Simulation summary

ZnCd5O6 (space group No. 12), mobile holes (h⁺)
functional: r2SCAN + spin-orbit coupling
remark: The undoped crystal's own electrons and holes change the coefficient by 10 μV/K or more up to 10¹⁹ per cm³ at 300 K, up to 10²⁰ at 600 K and up to 10²⁰ at 900 K, and the second set's often at heavier doping and lower temperature too. Those values, of which some even have their sign reversed, hang on the gap, and on giving electrons and holes the same relaxation time. r2SCAN usually makes a gap too narrow. HSE06 gives these bands a gap of 1.02 eV
Seebeck coefficient at 600 K (doping 1e+18 per cm³): -74 μV/K
Seebeck coefficient at 600 K (doping 1e+19 per cm³): 8 μV/K
Seebeck coefficient at 600 K (doping 1e+20 per cm³): 370 μV/K
Seebeck coefficient at 600 K (doping 1e+21 per cm³): 237 μV/K

Ga2Au2HfSr (space group No. 187)
functional: DFT (PBEsol)
density of states within about 0.2 eV of the Fermi level: 0.312 states/eV per atom
shear modulus (Hill average): 45.14 GPa
Young's modulus (Hill average): 115.1 GPa
elastic constant C11: 197.8 GPa
elastic constant C12: 94.60 GPa
elastic constant C13: 30.14 GPa

Ag2SrSiSe4 (space group No. 23)
functional: r2SCAN+rVV10
mean on site force constant (Ag): 53 N/m
mean on site force constant (Sr): 43 N/m
mean on site force constant (Si): 243 N/m
mean on site force constant (Se): 120 N/m

Ba2InAlO5 (space group Imma)
functional: r2SCAN meta-GGA
electronic permittivity: 3.77
ionic permittivity: 10.9
refractive index: 1.94
birefringence: 0.058
reflectance below the gap: 0.102
electronic polarisability: 15.8 Å³ per formula unit

FeSn3P6O24 (space group No. 146)
functional: r2SCAN+U
energy of formation: -2.09 eV/atom

amorphous B0.4Mo0.34W0.16Si0.1
functional: r2SCAN meta-GGA
remark: a learned potential made the glass; this method failed its lab check
total thermal conductivity (600 K): 9.32 W/(m K)

Sn2Ir (space group No. 225)
functional: PBEsol + spin-orbit coupling
root mean square Fermi speed: 0.71 ×10⁶ m/s
coupling weighted logarithmic mean phonon energy: 11 meV
coupling weighted root mean square phonon energy: 14 meV
lambda times mean square phonon energy: 90 meV²
phonon energy below which half of lambda lies: 13 meV
highest phonon energy: 22 meV

C6H16Cl4CoN2 (space group C2/c)
functional: HSE06 hybrid DFT
calculated band gap: 4.81 eV

Pd2Hf3Te (space group No. 139)
functional: r2SCAN meta-GGA
calculated band gap: 0.00 eV

hexagonal GaInO3, Ga self-interstitial
functional: r2SCAN with HSE06 band edges
remark: further charges may be stable
zero phonon line (hole capture at charge +1): 2.83 eV
relaxation energy (hole capture at charge +1): 0.58 eV
mean phonon energy (hole capture at charge +1): 57 meV
lower bound on the Huang Rhys factor (hole capture at charge +1): 10.3
classical barrier to nonradiative capture (hole capture at charge +1): 2.16 eV
emission peak if radiative (hole capture at charge +1): 2.24 eV

SnAg2Te2S (space group No. 36), Sb on the Sn site, defect formation energy minimized over growth conditions
functional: r2SCAN+rVV10 with HSE06 band edges
formation energy with Fermi level at valence band top (charge -1): 0.69 eV

Zn2MgS3 (space group No. 156)
functional: r2SCAN-L
volume: 20.6 Å³/atom

CaC6 (space group No. 194)
functional: r2SCAN meta-GGA
shear modulus: 111 GPa
Young's modulus: 273 GPa
Poisson ratio: 0.23
density: 2.58 g/cm³
hydrostatic bulk modulus: 121 GPa
universal anisotropy index: 15
experiment: CaC6 (rhombohedral, R-3m): bulk modulus 119 GPa (300 K, synchrotron x-ray diffraction in diamond-anvil cell)

Zn23Er6Ge (space group No. 225)
functional: r2SCAN meta-GGA
bulk modulus: 88 GPa

TaLaSr2O6 (space group No. 148)
functional: HSE06 hybrid DFT
onset of strong absorption (10 per μm): 5.938 eV
reflectance at 589 nm: 10.47 %
refractive index at 589 nm: 1.957
extinction coefficient at 589 nm: 0.000
refractive index at 193 nm: 2.821
extinction coefficient at 193 nm: 0.433

CuMg3Y3Ge2 (space group No. 189)
functional: r2SCAN meta-GGA
volume: 21.5 Å³/atom

SiP2Se6 (space group No. 146)
functional: r2SCAN+rVV10 and r2SCAN
elastic constant (C11): 87.8 GPa
elastic constant (C12): 24.1 GPa
elastic constant (C13): 1.2 GPa
elastic constant (C33): 33.4 GPa
elastic constant (C44): 6.8 GPa
elastic constant (C14): -0.8 GPa

Ga7Ag4Cu (space group No. 164)
functional: r2SCAN meta-GGA
volume: 16.5 Å³/atom

Pd7Se2(100) (space group No. 14), terminated by a half-occupied layer of Pd over Pd and Se
functional: r2SCAN meta-GGA
work function: 4.82 eV

1L-WSTe/1L-MoS2
functional: r2SCAN+rVV10
binding energy: 18.54 meV/Å²
spacing: 3.672 Å
interface dipole: -0.16 eV

CdPbBr2I2 (space group No. 12), [010], [001] shear strain component = +1.12%
functional: N12
calculated smallest direct gap: 2.739 eV

alpha-magnesium hydride
functional: HSE06 hybrid DFT
electronic permittivity: 3.67
refractive index: 1.92
birefringence: 0.011
reflectance below the gap: 0.099
electronic polarisability: 3.39 Å³ per formula unit
experiment: refractive index 1.96 (alpha, rutile type, at 589.3 nm, along c, optical measurement)

Hf2CaSrO6 (space group No. 26)
functional: r2SCAN meta-GGA
remark: signs depend on the cell's orientation
ions' part of the Pockels coefficient (r51): 0.80 pm/V
ions' part of the Pockels coefficient (r13): 0.29 pm/V
ions' part of the Pockels coefficient (r42): 0.29 pm/V
ions' part of the Pockels coefficient (r23): 0.28 pm/V
ions' part of the Pockels coefficient (r33): 0.23 pm/V

BiGeF7 (space group No. 4), at a temperature of 300 K
functional: r2SCAN meta-GGA
median free path (heat carriers): 7.5 nm
median speed (heat carriers): 2.1 km/s
median lifetime (heat carriers): 3.5 ps

CuPtRh (space group No. 156)
functional: r2SCAN meta-GGA
interband ε2 (3 eV): 13
interband ε2 (5 eV): 4.8

SnZrAu2 (space group No. 123)
functional: r2SCAN meta-GGA
electrons per atom (filled shells, Au 5d): 9.6
band centre from the Fermi level (filled shells, Au 5d): -4.79 eV
electrons per atom (filled shells, Zr 4d): 3.2
band centre from the Fermi level (filled shells, Zr 4d): -2.36 eV
electrons per atom (filled shells, Sn 5s): 1.5
band centre from the Fermi level (filled shells, Sn 5s): -7.69 eV

Cu2TiO5 (space group Imma)
functional: r2SCAN meta-GGA
energy of formation: -1.46 eV/atom

Pb2Si3Ge3 (space group No. 8)
functional: PET-OMAD-S (machine-learned potential)
transverse speed of sound in a polycrystal: 2.103 km/s
elastic Debye temperature: 237.7 K

BeP2O6 (space group P21/c), at 300 K
functional: r2SCAN meta-GGA
frequency below which heat is carried in 100 nm grains (50%): 126 cm-1
frequency below which heat is carried in 100 nm grains (90%): 444 cm-1

amorphous Si3N4, Mg on the Si site, average over sites, Fermi level at the valence band maximum, relative to hcp Mg and Si
functional: r2SCAN meta-GGA
remark: the same calculation in HSE06 failed its lab check in oxides; a learned potential made the glass
formation energy (charge -1): 2.71 eV
formation energy (charge -2): 3.30 eV

SnTiHf2S8 (space group No. 12)
functional: optB88-vdW
volume: 22.1 Å³/atom

Ba8As3PI4 (space group No. 166)
functional: r2SCAN+rVV10
electrons per atom (filled shells, P 3p): 5.0
band centre from the valence band top (filled shells, P 3p): -0.36 eV
electrons per atom (filled shells, I 5p): 5.7
band centre from the valence band top (filled shells, I 5p): -3.52 eV